Simulation summary

At the Boltzmann equation in r2SCAN level, orthorhombic SnZnAsP (I212121) shows an off-diagonal share of the lattice thermal conductivity at room temperature from r2SCAN Boltzmann transport of 0.40 %, a κL,max/κL,min at room temperature (r2SCAN, BTE) of 1.11, a κ_lat along the lowest-conductivity axis (T = 300 K, BTE, r²SCAN) of 22.60 W/mK, a r2SCAN BTE mode-averaged phonon linewidth normalized by frequency at room temperature of 0.86 % and a κl,avg (300 K, phonon BTE, r2SCAN) of 23.82 W/mK. As measured, SnZnAsP (alloy, I-42d) has a thermal conductivity of 2.3 W/(m K) (300 K, flash thermal diffusivity). According to Boltzmann equation in r2SCAN, double perovskite NbLa2LiO6 has an off-diagonal share of the lattice thermal conductivity at room temperature from r2SCAN Boltzmann transport of 25.00 %, a κL,max/κL,min at room temperature (r2SCAN, BTE) of 1.39, a κ_lat along the lowest-conductivity axis (T = 300 K, BTE, r²SCAN) of 1.63 W/mK, a r2SCAN BTE mode-averaged phonon linewidth normalized by frequency at room temperature of 5.50 % and a lattice thermal conductivity (κxx + κyy + κzz)/3 at room temperature in r2SCAN of 2.02 W/mK. According to Boltzmann equation in r2SCAN+rVV10, AlHf2N MAX phase has an off-diagonal share of the lattice thermal conductivity at room temperature from r2SCAN Boltzmann transport of 0.24 % and a r2SCAN BTE mode-averaged phonon linewidth normalized by frequency at room temperature of 0.61 %. At the Boltzmann equation in r2SCAN level, Ga11O15N (P1) shows an off-diagonal share of the lattice thermal conductivity at room temperature from r2SCAN Boltzmann transport of 4.61 %, a κL,max/κL,min at room temperature (r2SCAN, BTE) of 1.22, a κ_lat along the lowest-conductivity axis (T = 300 K, BTE, r²SCAN) of 11.77 W/mK, a r2SCAN BTE mode-averaged phonon linewidth normalized by frequency at room temperature of 1.68 % and a lattice thermal conductivity (κxx + κyy + κzz)/3 at room temperature in r2SCAN of 13.0 W/mK. At the Boltzmann equation in r2SCAN+rVV10 level, orthorhombic ZnCu2SiTe2Se2 (Fmm2) shows an off-diagonal share of the lattice thermal conductivity at room temperature from r2SCAN Boltzmann transport of 1.65 %, a κL,max/κL,min at room temperature (r2SCAN, BTE) of 1.22, a κ_lat along the lowest-conductivity axis (T = 300 K, BTE, r²SCAN) of 5.38 W/mK, a r2SCAN BTE mode-averaged phonon linewidth normalized by frequency at room temperature of 1.76 % and a κl,avg (300 K, phonon BTE, r2SCAN) of 5.89 W/mK. According to Boltzmann equation in r2SCAN, monoclinic GaY5Te5 (C2/m) has an off-diagonal share of the lattice thermal conductivity at room temperature from r2SCAN Boltzmann transport of 3.58 % and a r2SCAN BTE mode-averaged phonon linewidth normalized by frequency at room temperature of 0.96 %. At the Boltzmann equation in r2SCAN+rVV10 level, Cd8SbAsP2I4 (P-4) shows an off-diagonal share of the lattice thermal conductivity at room temperature from r2SCAN Boltzmann transport of 21.00 %, a κL,max/κL,min at room temperature (r2SCAN, BTE) of 1.02, a κ_lat along the lowest-conductivity axis (T = 300 K, BTE, r²SCAN) of 0.60 W/mK, a r2SCAN BTE mode-averaged phonon linewidth normalized by frequency at room temperature of 6.00 % and a direction-averaged lattice thermal conductivity κL at room temperature from dispersion-corrected r2SCAN of 0.60 W/mK. According to Boltzmann equation in r2SCAN, orthorhombic Sn2SrO3 (Pnma) has an off-diagonal share of the lattice thermal conductivity at room temperature from r2SCAN Boltzmann transport of 7.80 %, a κL,max/κL,min at room temperature (r2SCAN, BTE) of 2.83, a κ_lat along the lowest-conductivity axis (T = 300 K, BTE, r²SCAN) of 2.05 W/mK, a r2SCAN BTE mode-averaged phonon linewidth normalized by frequency at room temperature of 3.53 % and a κl,avg (300 K, phonon BTE, r2SCAN) of 3.40 W/mK. At the Boltzmann equation in r2SCAN level, Mg3ZnS4 (P-43m) shows an off-diagonal share of the lattice thermal conductivity at room temperature from r2SCAN Boltzmann transport of 1.52 %, a κL,max/κL,min at room temperature (r2SCAN, BTE) of 1.00, a κ_lat along the lowest-conductivity axis (T = 300 K, BTE, r²SCAN) of 17.73 W/mK, a r2SCAN BTE mode-averaged phonon linewidth normalized by frequency at room temperature of 0.78 % and a lattice thermal conductivity (κxx + κyy + κzz)/3 at room temperature in r2SCAN of 17.73 W/mK. According to Boltzmann equation in r2SCAN, tetragonal YVO4 (yttrium orthovanadate) (I41/amd) has an off-diagonal share of the lattice thermal conductivity at room temperature from r2SCAN Boltzmann transport of 5.00 %, a κL,max/κL,min at room temperature (r2SCAN, BTE) of 1.41, a κ_lat along the lowest-conductivity axis (T = 300 K, BTE, r²SCAN) of 8.04 W/mK, a r2SCAN BTE mode-averaged phonon linewidth normalized by frequency at room temperature of 1.90 % and a lattice thermal conductivity (κxx + κyy + κzz)/3 at room temperature in r2SCAN of 9.13 W/mK. Experimentally, it has a thermal conductivity of 7 W/(m K) (single crystal, along a, undoped, approximate literature average). At the Boltzmann equation in r2SCAN level, orthorhombic BeSiN2 (Pna21) shows an off-diagonal share of the lattice thermal conductivity at room temperature from r2SCAN Boltzmann transport of 0.18 %, a κL,max/κL,min at room temperature (r2SCAN, BTE) of 1.06, a κ_lat along the lowest-conductivity axis (T = 300 K, BTE, r²SCAN) of 144.57 W/mK, a r2SCAN BTE mode-averaged phonon linewidth normalized by frequency at room temperature of 0.16 % and a lattice thermal conductivity (κxx + κyy + κzz)/3 at room temperature in r2SCAN of 149.2 W/mK. At the Boltzmann equation in r2SCAN+rVV10 level, SrGaGeH (P3m1) shows an off-diagonal share of the lattice thermal conductivity at room temperature from r2SCAN Boltzmann transport of 0.71 %, a κL,max/κL,min at room temperature (r2SCAN, BTE) of 1.62, a κ_lat along the lowest-conductivity axis (T = 300 K, BTE, r²SCAN) of 6.67 W/mK, a r2SCAN BTE mode-averaged phonon linewidth normalized by frequency at room temperature of 0.84 %, a κl,avg (300 K, phonon BTE, r2SCAN) of 9.43 W/mK and a r²SCAN+rVV10 κl,avg at room temperature and grain size d = 20 nm of 3.96 W/mK. At the Boltzmann equation in r2SCAN level, Ca8Ga8O19 (Cm) shows an off-diagonal share of the lattice thermal conductivity at room temperature from r2SCAN Boltzmann transport of 39.73 %, a κL,max/κL,min at room temperature (r2SCAN, BTE) of 1.17, a κ_lat along the lowest-conductivity axis (T = 300 K, BTE, r²SCAN) of 2.13 W/mK, a r2SCAN BTE mode-averaged phonon linewidth normalized by frequency at room temperature of 5.13 % and a lattice thermal conductivity (κxx + κyy + κzz)/3 at room temperature in r2SCAN of 2.34 W/mK. According to Boltzmann equation in r2SCAN, hexagonal LaSbSiO6 (P6322) has an off-diagonal share of the lattice thermal conductivity at room temperature from r2SCAN Boltzmann transport of 2.15 %, a κL,max/κL,min at room temperature (r2SCAN, BTE) of 1.12, a lattice thermal conductivity along the least conductive direction at room temperature (r2SCAN) of 10.4 W/mK, a r2SCAN BTE mode-averaged phonon linewidth normalized by frequency at room temperature of 0.92 % and a κl,avg (300 K, phonon BTE, r2SCAN) of 11.27 W/mK. At the Boltzmann equation in r2SCAN level, ordered Hf0.5Zr0.5O2 (P-4m2) shows an off-diagonal share of the lattice thermal conductivity at room temperature from r2SCAN Boltzmann transport of 15.89 %, a κL,max/κL,min at room temperature (r2SCAN, BTE) of 1.32, a κ_lat along the lowest-conductivity axis (T = 300 K, BTE, r²SCAN) of 2.96 W/mK, a r2SCAN BTE mode-averaged phonon linewidth normalized by frequency at room temperature of 7.08 %, a κl,avg (300 K, phonon BTE, r2SCAN) of 3.59 W/mK and an isotropically averaged lattice contribution to the thermal conductivity for a crystallite size of 20 nm at room temperature (DFT, r2SCAN) of 3 W/mK. According to Boltzmann equation in r2SCAN, orthorhombic Cd2CaO3 (Cmcm) has an off-diagonal share of the lattice thermal conductivity at room temperature from r2SCAN Boltzmann transport of 1.91 %, a κL,max/κL,min at room temperature (r2SCAN, BTE) of 2.38, a κ_lat along the lowest-conductivity axis (T = 300 K, BTE, r²SCAN) of 7.92 W/mK, a r2SCAN BTE mode-averaged phonon linewidth normalized by frequency at room temperature of 2.69 % and a lattice thermal conductivity (κxx + κyy + κzz)/3 at room temperature in r2SCAN of 11.6 W/mK. According to Boltzmann equation in r2SCAN, tetragonal SnCdCs2Te4 (I-42m) has an off-diagonal share of the lattice thermal conductivity at room temperature from r2SCAN Boltzmann transport of 8.92 %, a lattice thermal conductivity anisotropy κ_max/κ_min at room temperature (r2SCAN) of 2.49, a lattice thermal conductivity along the least conductive direction at room temperature (r2SCAN) of 0.50 W/mK, a mean phonon Γ/ω (r2SCAN, 300 K) of 3.0 % and a κl,avg (300 K, phonon BTE, r2SCAN) of 0.74 W/mK. At the Boltzmann equation in r2SCAN+rVV10 level, Cu2InGaTe4 (I-4) shows an off-diagonal share of the lattice thermal conductivity at room temperature from r2SCAN Boltzmann transport of 1.06 %, a κL,max/κL,min at room temperature (r2SCAN, BTE) of 1.07, a κ_lat along the lowest-conductivity axis (T = 300 K, BTE, r²SCAN) of 8.17 W/mK, a r2SCAN BTE mode-averaged phonon linewidth normalized by frequency at room temperature of 1.21 % and a direction-averaged lattice thermal conductivity κL at room temperature from dispersion-corrected r2SCAN of 8.56 W/mK. At the Boltzmann equation in r2SCAN level, CaAl2Si2-type Mg2BaAs2 (P-3m1) shows an off-diagonal share of the lattice thermal conductivity at room temperature from r2SCAN Boltzmann transport of 0.82 %, a κL,max/κL,min at room temperature (r2SCAN, BTE) of 1.31, a κ_lat along the lowest-conductivity axis (T = 300 K, BTE, r²SCAN) of 5.11 W/mK, a r2SCAN BTE mode-averaged phonon linewidth normalized by frequency at room temperature of 1.04 % and a lattice thermal conductivity (κxx + κyy + κzz)/3 at room temperature in r2SCAN of 6.15 W/mK. According to Boltzmann equation in r2SCAN, tetragonal ordered Mg0.25Zn0.75Te (I-42m) has an off-diagonal share of the lattice thermal conductivity at room temperature from r2SCAN Boltzmann transport of 0.85 %, a κL,max/κL,min at room temperature (r2SCAN, BTE) of 1.06, a κ_lat along the lowest-conductivity axis (T = 300 K, BTE, r²SCAN) of 12.04 W/mK, a r2SCAN BTE mode-averaged phonon linewidth normalized by frequency at room temperature of 0.99 %, a κl,avg (300 K, phonon BTE, r2SCAN) of 12.52 W/mK and an isotropically averaged lattice contribution to the thermal conductivity for a crystallite size of 20 nm at room temperature (DFT, r2SCAN) of 1.99 W/mK. According to Boltzmann equation in r2SCAN+rVV10, B2S2O9 (C2) has an off-diagonal share of the lattice thermal conductivity at room temperature from r2SCAN Boltzmann transport of 2.14 %, a κL,max/κL,min at room temperature (r2SCAN, BTE) of 6.05, a κ_lat along the lowest-conductivity axis (T = 300 K, BTE, r²SCAN) of 2.78 W/mK, a r2SCAN BTE mode-averaged phonon linewidth normalized by frequency at room temperature of 0.89 % and a direction-averaged lattice thermal conductivity κL at room temperature from dispersion-corrected r2SCAN of 12.11 W/mK. At the Boltzmann equation in r2SCAN level, ilmenite sodium bismuthate (R-3) shows an off-diagonal share of the lattice thermal conductivity at room temperature from r2SCAN Boltzmann transport of 3.95 %, a κL,max/κL,min at room temperature (r2SCAN, BTE) of 2.70, a κ_lat along the lowest-conductivity axis (T = 300 K, BTE, r²SCAN) of 2.41 W/mK, a r2SCAN BTE mode-averaged phonon linewidth normalized by frequency at room temperature of 2.13 % and a κl,avg (300 K, phonon BTE, r2SCAN) of 5.13 W/mK. At the Boltzmann equation in r2SCAN level, cubic ordered In0.75Al0.25Bi (P-43m) shows an off-diagonal share of the lattice thermal conductivity at room temperature from r2SCAN Boltzmann transport of 1.27 % and a r2SCAN BTE mode-averaged phonon linewidth normalized by frequency at room temperature of 0.85 %. According to Boltzmann equation in r2SCAN+rVV10, trigonal ZnLaGeH (P3m1) has an off-diagonal share of the lattice thermal conductivity at room temperature from r2SCAN Boltzmann transport of 0.78 %, a κL,max/κL,min at room temperature (r2SCAN, BTE) of 1.48, a κ_lat along the lowest-conductivity axis (T = 300 K, BTE, r²SCAN) of 7.39 W/mK, a r2SCAN BTE mode-averaged phonon linewidth normalized by frequency at room temperature of 0.86 %, a κl,avg (300 K, phonon BTE, r2SCAN) of 9.75 W/mK and a r²SCAN+rVV10 κl,avg at room temperature and grain size d = 20 nm of 3.43 W/mK.